Computed values

YWN3 [R3c], temp. 300 K
functional: r2SCAN meta-GGA
frequency below which heat is carried (50%): 68 cm-1
frequency below which heat is carried (90%): 198 cm-1

cubic CoSe2 [Pa-3]
functional: r2SCAN+rVV10
calculated band gap: 0.00 eV
experiment: band gap 0 eV (a metal, no gap)

η-W4Ni2C
functional: r2SCAN meta-GGA
rms displacement along one axis at 298 K (W): 0.053 Å
rms displacement along one axis at 298 K (Ni): 0.061 Å
rms displacement along one axis at 298 K (C): 0.060 Å

Ca(AsF6)2 [P-4m2]
functional: HSE06+D3
calculated least direct gap: 8.24 eV
calculated band gap with spin-orbit coupling: 8.22 eV
density: 3.22 g/cm³
energy above competing phases: 46 meV/atom